First-principles data

[HSE06+D3] h-BN (P6_3/mmc, hexagonal): theoretical minimum direct band gap = 6.07 eV, theoretical density = 2.33 g cm⁻³; vs experiment: density = 2.25 g/cm³ (graphite-like, crystal specific gravity); BN (hexagonal (h-BN), P63/mmc): smallest direct gap = 6.45 eV (film, doped, 300 K, photocurrent excitation spectroscopy)
[HSE06] titanite-type CaAlTaO5: theoretical minimum direct band gap = 5.65 eV, theoretical band gap with SOC = 5.54 eV, theoretical Eg^dir (with SOC) = 5.61 eV